[PET-OMAD-S (machine-learned potential)] Cu4Br3Cl (P-43m): bulk modulus = 56 GPa
[PBEsol] CaWO4 (I41/amd): bulk modulus = 79 GPa [measured: CaWO4 (scheelite, I41/a): bulk modulus = 76.5 GPa (single crystal, 298 K, adiabatic)]
[r²SCAN] UAs2 (P4/nmm): bulk modulus = 86 GPa [measured: bulk modulus = 101 GPa (tetragonal anti-Cu2Sb type, powder, energy-dispersive X-ray diffraction under pressure)]
[PBEsol] Ga3Ni2 (P-3m1): bulk modulus = 144 GPa
[r2SCAN+rVV10] Gd2Mg3Au5 (R-3m): bulk modulus = 88 GPa
[GFN1-xTB (tight binding)] ordered AlP0.5As0.5 (I-42d): bulk modulus = 69 GPa
[r2SCAN+rVV10] TaO2Br (Cmcm): bulk modulus = 66 GPa
[PET-OMAD-S (machine-learned potential)] KBiS2 (R-3m): bulk modulus = 40 GPa